Computed values

## amorphous hafnium aluminum zirconium silicon oxide (Hf0.46Al0.25Zr0.17Si0.12O1.875)
r²SCAN results
remark: a learned potential made the glass
static dielectric constant: 15.861

## Co2Yb (#227)
GGA-PBEsol results
largest spin moment on one atom: 1.362 μB

## Ni4YbP2 (#136), neutral Ni-on-P antisite, supercell size: 28 atoms, reference: pure elements
PET-OMat-S (machine-learned potential) results
defect formation energy: 2.46 eV

## chalcopyrite BeSiN2 (#122)
r2SCANh results
calculated least direct gap: 4.93 eV
density: 3.27 g/cm³
energy above competing phases: -141 meV/atom
expt.: BeSiN2 (wurtzite, P63mc): density 3.24 g/cm³ (X-ray density)

## PdMn2O6 (#12)
r2SCAN+U+rVV10 results
rms displacement at 298 K (Mn, a): 0.075 Å
rms displacement at 298 K (Mn, b): 0.053 Å
rms displacement at 298 K (Mn, c): 0.080 Å
rms displacement at 298 K (Pd, a): 0.072 Å
rms displacement at 298 K (Pd, b): 0.049 Å
rms displacement at 298 K (Pd, c): 0.075 Å

## Mg4ScY5 (#123), (100) facet, terminated by ScMg4 over 5 Y
r²SCAN results
work function: 3.44 eV

## Ta32Se5S8 (#12)
r2SCAN+rVV10 results
density: 13.54 g/cm³
energy above competing phases: 40 meV/atom
cohesive energy: 7.32 eV/atom
states at Fermi level: 0.45 per eV per atom

## LuTaO4 (P21/c)
r2SCAN shifted to the HSE06 gap results
refractive index at long wavelengths: 2.09
electronic permittivity: 4.36
refractive index at 589 nm: 2.13
birefringence at long wavelengths: 0.064
birefringence at 589 nm: 0.070
Abbe number: 37
expt.: LuTaO4 (M'-type fergusonite, P2/a, P2/c): electronic permittivity 4.18 (ceramic, 300 K, infrared reflectivity fit)

## Mo2AgLaO8 (#82), absolute temperature 600 K
r²SCAN results
frequency below which heat is carried in 100 nm grains (50%): 52 cm-1
frequency below which heat is carried in 100 nm grains (90%): 375 cm-1

## IrNi2ZnO6 (#146), absolute temperature 600 K
r2SCAN+U results
median free path (heat carriers): 21 nm
median speed (heat carriers): 3.0 km/s
median lifetime (heat carriers): 6.1 ps

## La2CaSe4 (#122), (001) facet, terminated by half a layer of Ca over 2 Se, from the bulk band edges
HSE results
surface ionization energy: 5.05 eV

## Zn2MgSe3 (#9), absolute temperature 300 K
r²SCAN results
median free path (heat carriers): 160 nm
median speed (heat carriers): 2.2 km/s
median lifetime (heat carriers): 60 ps

## AlTiSi (#153)
r²SCAN results
density: 3.743 g/cm³
mean distance to the nearest neighbour: 2.611 Å
lattice constant a: 4.879 Å
lattice constant c: 6.647 Å
mean distance from the Ti site to its 12 nearest neighbours: 2.827 Å

## Sn3InTi12 (#47)
r²SCAN results
magnetisation: 0.56 T
spin polarisation at Fermi level: 19 %

## VBaS3 (#9), absolute temperature 600 K
r²SCAN results
lattice thermal conductivity (a): 0.48 W/(m K)
lattice thermal conductivity (b): 0.50 W/(m K)
lattice thermal conductivity (c): 1.0 W/(m K)

## delafossite InAgO2 (#166), geometry optimized with r2SCAN
HSE results
calculated least direct gap: 2.52 eV
expt.: smallest direct gap 3.0 eV (3-layer polytype, powder, diffuse reflectance)

## Na6CdBr2Cl6 (Fm-3m)
r2SCAN+rVV10 results
volume: 24.3 Å³/atom

## Fd-3m TiW(111) [bcc (111)] on Fddd TiGe2(010)
r2SCAN+rVV10 results
work of separation: 3.62 J/m²
shortest distance across: 2.53 Å
contact potential: -1.37 eV

## ordered Hf0.5Zr1.5S3 (#12)
r²SCAN results
elastic constant (C46): 17.6 GPa

## PdSe6Cl2 (#14)
r2SCAN + SOC results
valence spin splitting: 0.00 meV
valence spin splitting coefficient α: 0.00 eV Å
conduction spin splitting: 0.00 meV
conduction spin splitting coefficient α: 0.00 eV Å

## TeSe2 (P21)
r2SCAN+rVV10 results
energy above hull: 28 meV/atom
cohesive energy: 2.62 eV/atom
density: 5.07 g/cm³
formation energy with spin-orbit coupling: 0.015 eV/atom

## CrPdO4 (#63)
r²SCAN results
energy above hull: 22 meV/atom
cohesive energy: 4.47 eV/atom
density: 4.76 g/cm³

## SrLa2Se3 (P-3m1)
r2SCAN+rVV10 results
energy of formation: -2.29 eV/atom

## Al4Ga2N3P3 (#156), neutral Cu interstitial defect, supercell size: 48 atoms, reference: pure elements
PBEsol+D3(BJ) results
remark: doubtful: it includes the strain energy of another functional's geometry
defect formation energy: 1.64 eV